First-principles data

DyIr2Si2 in I4/mmm by r2SCAN → incompressibility 191 GPa
brucite Mg(OH)2 in P-3m1 by revPBE+D3 → incompressibility 58 GPa; vs experimental value: bulk modulus = 36.7 GPa (brucite (CdI2-type, trigonal), single crystal, 300 K, Brillouin spectroscopy)
ThCr2Si2-type PrNi2As2 by r2SCAN → incompressibility 111 GPa
MnPdAu2 in I-4m2 by r2SCAN → incompressibility 149 GPa
CuSc5S8 in F-43m by r2SCAN → incompressibility 80 GPa
Pb8Ti8O23 in Pm by r²SCAN+U → incompressibility 63 GPa
CsI2F in P4/mmm by r²SCAN+rVV10 → incompressibility 20 GPa
NbSi2 (niobium disilicide) in Cmcm by PBEsol → incompressibility 167 GPa; vs experimental value: NbSi2 (P6222): bulk modulus = 191.5 GPa (single crystal, resonant ultrasound spectroscopy)